r²SCAN predicts that TbRu₂Si₂ [I4/mmm, #139] has a lightness in the CIE L*a*b* color space of 74, a CIELAB a* of -3, a CIE 1976 b* coordinate of 8 and a chroma (C*_ab) of 9.
r2SCAN+rVV10 predicts that amorphous GeTe4 (remark: a learned potential made the glass; its conductivities tend to be high) has a minimum thermal conductivity κ_min at 300 K from the Cahill model of 0.23 W/mK, a Cahill-Pohl lower limit to the thermal conductivity at high T of 0.23 W/mK, a longitudinal speed of sound of 2.14 km/s and a S-wave velocity of 1.15 km/s.
r²SCAN predicts that a Li₆BaCa₃P₂N₈(0 0 1) slab [P2₁/c, #14] has a surface energy of 1.05 J/m².
Experiment gives MgF2 (P42/mnm) a formation enthalpy of -1124.2 kJ/mol (298 K). GGA-PBE predicts that rutile magnesium fluoride [P4₂/mnm, #136] has a formation energy from the elements of -3.52 eV per atom.
GGA-PBEsol predicts that a substitutional vanadium impurity at the tantalum site (next to 4 Mo and 4 Ta) in Ta₇Mo [P1̄, #2] (1 in 28) has a length of lattice vector a of 3.247 Å, a cell parameter along the b axis of 4.615 Å, a unit-cell edge length c of 9.605 Å, a ⟨d_NN⟩ (dopant site, 8-fold coordination) of 2.782 Å and a change in average atomic volume of -0.732 %.
r2SCAN+rVV10 predicts that glassy Hf₁₉.₂Ta₉.₁Al₄.₂O₆₇.₅ (remark: a learned potential made the glass) has a material density of 8.325 g/cm^3, a tensile modulus of 141.481 GPa, a mean number of nearest neighbours around a cation of 5.985, a mean bond length of 2.044 Å and an energy of formation of -3.460 eV per atom.
r2SCAN+rVV10 predicts that P63/mmc MoSe2(0001) on R-3c Al2O3(0001) has a work of separation of 0.477 J/m², a minimum distance across the interface d_min of 2.80 Å and an interface dipole potential of -0.379 eV.
When NdVO4 (I41/amd) is measured, the volume is 14.39 Å³/atom (diffraction). AM05 predicts that neodymium vanadate (NdVO₄) [I4₁/amd, #141] has a volume of 14.4 Å^3/atom.
r2SCAN+rVV10 with HSE06 band edges gives the LiNbO₂(0001)/ZnTiO₃(0001) heterojunction a valence-band edge of LiNbO₂ above that of ZnTiO₃ of 3.49 eV and a conduction-band edge of LiNbO₂ above that of ZnTiO₃ of 1.09 eV.
r²SCAN gives Rb₂HPO₄ [P2₁, #4] a H–O nearest-neighbor distance of 1.00 Å, a P–O nearest-neighbor distance of 1.51 Å and a Rb–O nearest-neighbor distance of 2.76 Å.
HSE gives LaPdSb [F4̄3m, #216] (on the lattice of ErPdSb) a calculated direct band gap of 1.460 eV.
r2SCAN's bands fitted to HSE06's (with spin-orbit coupling) predicts that Hg₂Se₅ [C2, #5] (temperature: 600, bands: hse06, carriers: electrons, doping: 19) has a band gap used in the calculation (HSE06 with spin-orbit coupling) of 1.67 eV.
GGA-PBEsol gives AlBP₂ [P4̄m2, #115] a volume of 15.7 Å^3/atom.
r2SCAN+U gives CsFe(SO₄)₂ [P3̄m1, #164] a maximum spin moment within an atomic sphere of 4.08 Bohr magnetons.
r²SCAN predicts that MgPdAuGa [F4̄3m, #216] has an ε″ (interband, 0.5 eV) of 58, an ε″ (interband, 0.75 eV) of 24, an ε″ (interband, 1 eV) of 7.9, an ε″ (interband, 1.25 eV) of 4.0, an ε″ (interband, 1.5 eV) of 2.3 and an ε″ (interband, 2 eV) of 1.8.
SCAN+rVV10 gives a MgMn₂F₆(0001) slab [R3̄, #148] (10.1 Å film) a maximum atom-resolved spin moment of 4.615 Bohr magnetons.
r²SCAN gives Ta3Rh2Ir [P4/mmm] a shear modulus of 96.2 GPa, a tensile modulus of 258 GPa, a Poisson's ratio of 0.34, a D_calc of 16.6 g/cm^3, a bulk modulus of 269 GPa and a universal anisotropy index A^U of 1.1.
r²SCAN gives InGaTe [P3m1, #156] a lowest zone-center optical phonon frequency (negative if imaginary) of 65.71 cm⁻¹.
r2SCAN+rVV10 predicts that KBa₃Ga₅Se₁₀Cl₂ [P1, #1] has a calculated E_gap of 2.88 eV.
HSE gives CrNiP₂ [P6₃/mmc, #194] a calculated E_gap of 0.00 eV.
HSE06+SOC gives holes in SrYAgSeS2 [Cmcm] a thermopower at 300 K for a doping level of 1e+18 cm⁻³ of 489 μV/K, a thermopower at 300 K for a doping level of 1e+19 cm⁻³ of 296 μV/K, a thermopower at 300 K for a doping level of 1e+20 cm⁻³ of 144 μV/K and a thermopower at 300 K for a doping level of 1e+21 cm⁻³ of 56 μV/K.
r²SCAN predicts that a TiFeSi(0 1 0) slab [Amm2, #38] (top layer Ti, then Si) has an outward relaxation of surface Ti atoms relative to the slab center of -0.12 Å.
r2SCAN, quasi-harmonic to first order gives YZrAs₂ [R3̄m, #166] a r²SCAN orientation-averaged coefficient of linear thermal expansion at 300 K of 9.6 ppm/K, a r2SCAN average linear TEC in the range 300–1000 K of 10.1 ppm/K, a r2SCAN Grüneisen parameter γ at 300 K of 1.64 and a thermal pressure coefficient αK_T at 300 K calculated with r²SCAN of 2.92 MPa/K.
r2SCAN+rVV10 predicts that Sc2Sb2Se3S3 [Pm] has a CBM effective mass of 0.70 m₀.
r²SCAN gives CsBiIn₂Br₆ [R3, #146] a formation energy from the elements of -1.14 eV per atom.
GGA-PBEsol gives Ca₉La₆Mg₄Ag₂₀Au₆Te₁₅ [P4/mmm, #123] a D_calc of 7.44 g/cm^3, an energy relative to competing phases of 53 meV/atom and an electronic density of states at the Fermi level N(E_F) of 0.27 per eV per atom.
r²SCAN gives MnFeCo₃Ni₃ [Cccm, #66] (-1% biaxial strain in the (001) plane) a longest Fe–X distance (X = first-shell neighbor) of 2.524 Å and an out-of-plane strain normal to (001) of 1.419 %.
HSE predicts that Br on Se's site in Y2MgSe4 [Fd-3m] has a (+/0) level relative to the valence band maximum of 2.13 eV and a (+/0) level's depth below the conduction band minimum of 0.04 eV.
HSE06+SOC predicts that holes in Li₂NbO₃ [C2/m, #12] has a peak thermoelectric power factor per relaxation time at 300 K of 8.7 ×10¹⁰ W/(m K² s), a peak thermoelectric power factor per relaxation time at 600 K of 22 ×10¹⁰ W/(m K² s) and a peak thermoelectric power factor per relaxation time at 900 K of 31 ×10¹⁰ W/(m K² s).
HSE predicts that the Sn 3d5/2 level in Zr₃SnO₈ [P4̄3m, #215] has a binding energy relative to the valence band maximum of 480.92 eV.
a dielectric-dependent hybrid+SOC gives LaLu0.5Y0.5O3/Ba0.5Pb0.5HfO3 on LaLu0.5Y0.5O3(001) a calculated bandgap of LaLu₀.₅Y₀.₅O₃ of 6.647 eV and a calculated bandgap of Ba₀.₅Pb₀.₅HfO₃ of 4.496 eV.
r²SCAN predicts that the (013) surface of HfCuSi [Pnma] has an electron work function of 4.21 eV.